First-principles data

Formula  Space group  System  Theory  Remark  Result  experiment
BaPt  P63/mmc  -  linear response in PBEsol  -  electron-phonon coupling parameter λel-ph 0.13  -
β-AgI  P63mc  at 2 GPa  GFN1-xTB (tight binding)  -  theoretical min. direct gap 2.657 eV  AgI (P63mc) at ambient pressure: band gap 2.8 eV
Sr3Pb  Pm-3m  -  PBE  -  cell volume per atom 40 Å3/atom  -
HfNiSi  F-43m  at 2 GPa  PBE  without LO-TO splitting  highest optical phonon frequency at Γ 301 cm^-1  -
Ga4SbAs3  P3m1, no. 156  -  PET-MAD-S 1.6 (machine-learned potential)  -  E_form -0.4 eV per atom  -
silver  -  +3.6% uniaxial strain along [110], other dimensions held  PET-OMAD-S (machine-learned potential)  -  elastic strain energy 9.901 meV per atom; uniaxial tensile stress (negative in compression) 5.112 GPa  -
C15 TaV2  Fd-3m  +2% biaxial strain in the (001) plane  PET-OMAD-S (machine-learned potential)  -  elastic strain energy 7.691 meV per atom; average in-plane normal stress (+ tensile, − compressive) 4.104 GPa  -
antifluorite Na2Se  Fm-3m  at 2 GPa  PBE  -  electron band mass 0.24 m₀  -
6H-zinc sulfide  -  Zn_i[0] center, 36-atom cell, S-rich  MACE-MPA-0 (machine-learned potential)  -  E_f 4.1 eV  -
MnV2O5  C2/c  -  r2SCAN+U  -  mass per unit volume 3.97 g/cc  -
alpha-zirconium  P6_3/mmc, no. 194  -  PBE  -  cell volume per atom 23 Å3/atom  volume 23.28 Å³/atom (diffraction)
cubic mercury telluride  F-43m, no. 216  -  PBEsol  -  cell volume per atom 35 Å3/atom  volume 33.85 Å³/atom (diffraction)
manganese(III) chloride  C2/c, no. 15  -  r2SCAN+U  -  mass per unit volume 3.01 g/cc; D(EF) 0.15 per eV per atom  -
K2TiTeO6  R3, no. 146  -  PBE  -  mass per unit volume 3.78 g/cc; cohesive energy (E_coh) 4.73 eV per atom  -
KUNbO6  Pbcm, no. 57  -  r²SCAN  -  theoretical electronic band gap 2.7 eV  -
GaAlSb2  P-4m2, no. 115  -  PET-OMat-S (machine-learned potential)  -  B0 48 GPa  -
Sn2GeSe6  C2/m, no. 12  two-dimensional crystal, 1 layer  PBE+D3(BJ)  -  E_form -0.2 eV per atom  -
orthorhombic perovskite KHgF3  -  -  HSE06  -  theoretical electronic band gap 2.8 eV  -
AuGa2  Fm-3m, no. 225  +3% uniaxial strain along [001]  PBEsol  -  ρ(300 K) 10 μΩ·cm  unstrained AuGa2 (Fm-3m): resistivity 13 μΩ cm (295 K, quoted from Jan et al.)
Sc2CuS3Se  P-6m2, no. 187  +0.75% uniaxial strain along [11-20]  PBE+D3(BJ)  -  net spin moment 0.1 μB per atom  -
MnFeBe4  P-3m1  -  PET-OMat  -  MLIP-predicted thermal pressure coefficient αK_T at room temperature 5.16 MPa/K  -
rock-salt NaBr  Fm-3m  -  PBEsol  -  second-order elastic constant C44 9.19 GPa; ν_VRH 0.264; polycrystalline longitudinal elastic wave velocity vl 3.414 km/s; transverse elastic wave velocity in the polycrystal 1.932 km/s; θD from the mean sound velocity 216.3 K  C44 10.15 GPa (single crystal, 298 K), Poisson's ratio 0.264 (rock salt, 295 K, Hill average of single-crystal elastic constants, ultrasonic pulse), longitudinal speed of sound 3.33 km/s (rock salt, 300 K, Hill average of single-crystal elastic constants, ultrasonic pulse), transverse speed of sound 1.885 km/s (298 K), Debye temperature 225 K (from elastic constants at 4.2 K)
P in Si(001) under Sb at Δμ = −0.55 eV  -  -  r²SCAN  -  surface energy σ 0.883 J/m²; potential at the clearing threshold -1.07 eV; distance to the nearest boundary in the phase diagram 0.52 eV  -
KNa2MnF6  P-3  -  r2SCAN+U  the magnetic order is undecided  net spin moment 0.4 μB per atom  -
CsSiCl3  R3m  -  at 0 K, r2SCAN+rVV10  -  largest component of the clamped Pockels tensor 7.10 pm/V; n³r^S in the optimum orientation 43.4 pm/V; highest ratio of constant-strain n³r to relative permittivity along the field 5.12 pm/V  -
Li3PtSi  R3m, no. 160  -  phonons alone in PBEsol, at 300 K  -  electron mean free path at room temperature 15.1 nm  -
SrHgO2  R-3m  -  MACE-MPA-0 (machine-learned potential)  -  cell volume per atom 21 Å3/atom  SrHgO2 (P3221): volume 20.14 Å³/atom (diffraction)
MgCdI4  C2/m, no. 12  two-dimensional crystal, 1 layer  PBE+D3(BJ)  -  E_form -1.1 eV per atom  -
cubic barium stannate  -  -  GW (G₀W₀@PBE)  -  theoretical min. direct gap 2.610 eV  smallest direct gap 3.5 eV (cubic perovskite, approximate)
Ca2ZnP2  Ibam, no. 72  -  r²SCAN  -  cell volume per atom 22 Å3/atom  -
L12 ScAl3  Pm-3m  -3% biaxial strain in the (110) plane  PBEsol  -  density of states within about 0.2 eV of the Fermi energy 0.319 states/eV per atom; average Fermi velocity 7.094 10⁵ m/s; polarization-averaged intraband plasma energy 5.819 eV; ρ0λ averaged over transport directions 12.64 10⁻¹⁶ Ω m²; elastic strain energy 21.00 meV per atom; average in-plane normal stress (+ tensile, − compressive) -7.190 GPa  -
Zn in AlN  -  -  VASP (PBE+U)  -  energy level above the valence-band maximum (VBM) 0.9442 eV; nonradiative hole capture barrier 0.105 eV  -